Th4Be3C5 (Pmm2) was studied in r²SCAN, for the best-conducting or the mean polarisation, where its Epl of the lowest plasmon mode (best-conducting or average polarization) equals 15.91 eV.
C2 Ca1 (I4/mmm) ((100)-plane biaxial strain: +1.6%) was studied in PBEsol, where its frequency of the lowest Γ-point optical mode (negative values denote imaginary frequencies) equals 229.8 1/cm.
Within r2SCAN, ZrB6 (Pm-3m) is found to have a volume per atom of 9.6 Å3/atom.
Be1 Te4 Zn3 (R3m) was studied in r²SCAN+rVV10, where its theoretical smallest direct band-gap energy Eg,dir equals 2.18 eV.
Ac4 Al1 Mg1 Si6 (P6₃/mmc) was studied in r2SCAN, where its theoretical band gap Eg equals 0.00 eV.
Within HSE06, H1 Lu1 O1 (P4/nmm) is found to have a magnetization M of 0.00 μB per atom.
In1 La2 Pt2 (P4/mbm) was studied in r2SCAN, where its magnetization M equals 0.00 μB per atom.
SrPt2Zn2 (I4/mmm) was studied in r2SCAN, where its magnetization M equals 0.00 μB per atom.
Ni2GeO4 (Fd-3m) was studied in r2SCAN, where its formation energy from the elements equals -1.50 eV per atom.
Within PET-MAD, anharmonic (SCPH), static frequency at 300 K, on a structure that the potential relaxed and DFT didn't, Cu1 Na1 Se1 (Cmcm) (temperature: 300) is found to have a static SCPH frequency of the lowest zone-center optical mode at 300 K using an MLIP of 48 1/cm.
Within r2SCAN, C4 Ir1 W5 (R3̄m) is found to have a theoretical band gap Eg of 0.00 eV.
Li1 S2 Sc1 (R3̄m) was studied in r²SCAN+rVV10, where its mean refractive index change per unit pressure equals 15.22 10⁻³ per GPa, its maximum stress-optic coefficient equals 6.45 per TPa, its max. AOFM for longitudinal acoustic waves equals 14.9 10⁻¹⁵ s³/kg and its maximum Brillouin figure of merit n⁷p²/(ρv) equals 753 10⁻⁹ m² s/kg.
Within PBEsol, Au3 Cs1 (R3̄m) (wavelength: 633, thickness: 10) is found to have a b* color value (+ yellow, − blue) of 8, a chroma of 10, a solar absorptance αs (flat surface) of 42 %, a width of the photon-energy interval showing hyperbolic behaviour of 1.72 eV and a reflectance difference between polarizations at 633 nm of 56 points.
Bi1 Ca1 La1 (I4/mmm) was studied in isotropic Eliashberg theory in PBEsol, where its superconducting transition temperature from isotropic Eliashberg theory equals 0.0 K.
Within r2SCAN, Cu1 In1 Mg1 Rh1 (F4̄3m) is found to have a volume per atom of 15.7 Å3/atom.
Au1 H1 N2 Th2 (R3m) was studied in r²SCAN+rVV10, where its volume per atom equals 19.1 Å3/atom.
WC-type ZrTe (-2.4% axial strain in the [0001] direction) was studied in PBEsol, where its volume per atom equals 23.2 Å3/atom. Experiment gives unstrained ZrTe (P-6m2) a volume of 23.63 Å³/atom (diffraction).
Ca1 F6 Ga1 Li1 (P3̄1c) was studied in r2SCAN, where its volume per atom equals 12.1 Å3/atom.
zincblende GeC was studied in r2SCAN (remark: doubtful: it includes the strain energy of another functional's geometry), where its mixing energy relative to C and Ge in the Fd3̄m structure equals 324.0 meV atom⁻¹.
As2 Ba1 Rb4 (Pnma) was studied in a learned potential, which relaxed it where DFT didn't, where its volume V from ML-potential-only geometry optimization equals 37.93 Å3/atom, its formation energy after relaxation with a machine-learned potential only equals -0.565 eV per atom and its MLIP hull distance at the MLIP-optimized geometry equals 31 meV atom⁻¹.
B1 N1 (F4̄3m) ((001)-plane biaxial strain: +2%) was studied in SevenNet-l3i5 (machine-learned potential), where its volume per atom equals 6.1 Å3/atom. When unstrained B1 N1 (F-43m) is measured, the volume is 5.91 Å³/atom (diffraction).
MoRe2B (Cmcm) was studied in r2SCAN, where its magnetization M equals 0.00 μB per atom.
Within r²SCAN+D4, 1T-TiSe₂ (P3̄m1) is found to have a ρ_calc of 5.10 g/cm3, an energy relative to the most stable decomposition products of -42 meV atom⁻¹ and a D(EF) of 0.16 per eV per atom. When it is measured, the density is 5.26 g/cm³ (hexagonal).
CsSnBi (Imm2) was studied in HSE06, where its theoretical band gap Eg equals 0.94 eV.